First-principles data

formula & space group & case & theory & incompressibility [GPa] & measured \\
\hline
tetragonal TiPbO$_3$ & P4mm, no. 99 & - & PBEsol & 73 & bulk modulus = 88 GPa (tetragonal perovskite, single crystal, Brillouin light scattering) \\
MoTi & Pm$\bar{3}$m, no. 221 & - & PBE & 173 & - \\
AlAgTi$_2$ & P3m1, no. 156 & - & PBEsol & 117 & - \\
ZrNb6N7 & R-3m & - & PET-OMat-S (machine-learned potential) & 262 & - \\
AgZr$_2$B$_2$ & P6$_3$/mmc, no. 194 & - & r2SCAN & 134 & - \\
CdUO4 & Cmmm & - & r²SCAN+rVV10 & 139 & - \\
ScB$_2$ & P6/mmm, no. 191 & lattice parameters set to YB$_2$ values & PBEsol & 92 & ScB2 (P6/mmm): bulk modulus = 196 GPa (powder, high-pressure X-ray diffraction) \\
TaCrO$_4$ & I4$_1$md, no. 109 & - & r2SCAN & 234 & TaCrO4 (alloy, P42/mnm): bulk modulus = 181 GPa \\